crystal & symmetry & system & functional & result & observed \\
\hline
cubic perovskite SrSiO$_3$ & - & NM calculation & DFT (PBE) & atomic volume 10.1 Å^3/atom & SrSiO3 (C2/c): volume 14.87 Å³/atom (293 K, diffraction) \\
orthorhombic LiNiMnO$_4$ & Imma, no. 74 & - & r2SCAN+U & largest atomic magnetic moment 2.64 Bohr magnetons; net magnetization 0.70 T & - \\